First-principles data

Calculations on rhombohedral As1 Cr1 Te3 (space group R3m) with r²SCAN+rVV10 yield a mass per unit volume of 6.39 g/cc, an E_hull (compound itself excluded from the hull) of 16 meV atom⁻¹ and a cohesive energy of 3.08 eV per atom.
With r²SCAN+rVV10, we obtain for triclinic H4 Mg1 O6 Te1 (space group P1) a net magnetic moment μ of 0.00 μ_B/atom.
Calculations on hexagonal Ga2 Nb1 (space group P6/mmm) with r²SCAN yield a cell volume per atom of 15.9 Å^3/atom.
With PET-OMAD-S (machine-learned potential), we obtain for monoclinic Mo1 Nb1 (space group P21/m) a bulk modulus B of 201 GPa.
With r²SCAN+rVV10, we obtain for Pt2SbTe (space group P-6m2) a cell volume per atom of 21.2 Å^3/atom.
Measurements on unstrained Cd1 Te1 (F-43m) find a volume of 34.01 Å³/atom (diffraction). With GGA-PBEsol, we obtain for Cd1 Te1 (-3% uniaxial strain along [001]) a cell volume per atom of 34.2 Å^3/atom.
Calculations on LiMo2O4 (space group C2/m) with r²SCAN+rVV10 yield a net magnetic moment μ of 0.00 μ_B/atom.
With G0W0@HSE06, we obtain for tetragonal Ba1 H1 P1 Zn1 (space group P4/nmm) a min. E_g^dir (G0W0, HSE06 start) of 1.59 eV and an excess of the smallest direct quasiparticle bandgap over the fundamental one in one-shot GW from HSE06 of 0.01 eV.
In experiments on unstrained MgCO3 (R-3c), the thermal conductivity is 7.32 W/(m K) (polycrystal, 99% dense, 308 K, steady state). In experiments on unstrained MgCO3 (magnesite, R-3c), the thermal conductivity is 5.83 W/(m K) (polycrystal, 298 K) and the thermal conductivity is 5.82 W/(m K) (298 K, natural). Calculations on magnesite (MgCO3) (+0.8% biaxial strain in the (10-10) plane) with GGA-PBEsol yield a min. optical phonon freq. at Γ (imag. as negative) of 206.8 cm-1, an average κ_L at 300 K of 14.57 W/mK, a lattice thermal conductivity perpendicular to the c axis at 300 K of 14.67 W/mK, a c-axis lattice thermal conductivity at 300 K of 14.38 W/mK and an average κ_L at 300 K (isotopically pure) of 14.88 W/mK.
Experiment gives Nb3Si (Pm-3m) a volume of 18.79 Å³/atom (diffraction). With GGA-PBE, we obtain for A15 Nb3Si (space group Pm-3n) a cell volume per atom of 16.7 Å^3/atom.
Calculations on a sheet of Ge2SSe (space group Pm) (2 layers) with rev-vdW-DF2 yield a cleaving energy of 0.51 J m⁻².
Calculations on Ba3TiO5 (space group Amm2) with r²SCAN yield a net magnetic moment μ of 0.00 μ_B/atom.
Calculations on cubic Ni3 Se4 Ta1 (space group P-43m) with r²SCAN+rVV10 yield a cell volume per atom of 20.4 Å^3/atom.
Calculations on orthorhombic Ag1 K2 Sb1 (space group Cmcm) with r²SCAN+rVV10 yield a mass per unit volume of 3.83 g/cc, an E_hull (compound itself excluded from the hull) of -25 meV atom⁻¹ and a cohesive energy of 2.43 eV per atom.
Calculations on Mo3Ni (space group Pm-3m) with GGA-PBEsol yield a lattice constant a of 3.830 angstrom, a mass per unit volume of 10.25 g/cc and an average distance from each atom to its closest neighbor of 2.708 angstrom.
With vdW-DF3-opt2, we obtain for rhombohedral Cu1 H3 Li4 (space group R-3m) an E_f of -0.34 eV per atom.
With r²SCAN, we obtain for cubic Be4 Ir3 Pt1 (space group Im-3m) a net magnetic moment μ of 0.00 μ_B/atom.
Calculations on tetragonal Ba1 Ca1 Ge2 O6 (space group P4/mmm) with GGA-PBEsol yield a lattice constant a of 3.839 angstrom, a c of 7.644 angstrom, a mass per unit volume of 6.172 g/cc, an average distance from each atom to its closest neighbor of 2.053 angstrom and a mean nearest-neighbour (NN) distance of calcium for a coordination number of 12 of 2.651 angstrom.
Calculations on MgMnS2 (space group Imm2) (transition: Néel) with r²SCAN+rVV10 fit to orders, Monte Carlo yield a Néel point from a spin-model fit to magnetic orders of 241 K.
Calculations on orthorhombic B2 W3 (space group Cmmm) with r²SCAN yield a mass per unit volume of 16.53 g/cc, an E_hull (compound itself excluded from the hull) of 22 meV atom⁻¹ and a DOS at the Fermi level of 0.39 per eV per atom.
Calculations on monoclinic Fe1 Ir1 O6 Pr2 (space group P21/c) with r²SCAN yield a mass per unit volume of 8.44 g/cc and an E_hull (compound itself excluded from the hull) of 29 meV atom⁻¹.
Measurements on CuI (F-43m) find a band gap of 2.95 eV (298 K). With GW (G0W0@PBE), we obtain for zinc-blende CuI a calculated band gap of 1.72 eV.
In experiments on Se1 Ta2 (P4/nmm), the band gap is 0 eV (a metal, no gap). With vdW-DF3-opt2, we obtain for tetragonal Se1 Ta2 (space group P4/nmm) a calculated band gap of 0.00 eV.
With r²SCAN, we obtain for trigonal Be2 C1 Lu1 N1 (space group P3m1) a net magnetic moment μ of 0.00 μ_B/atom.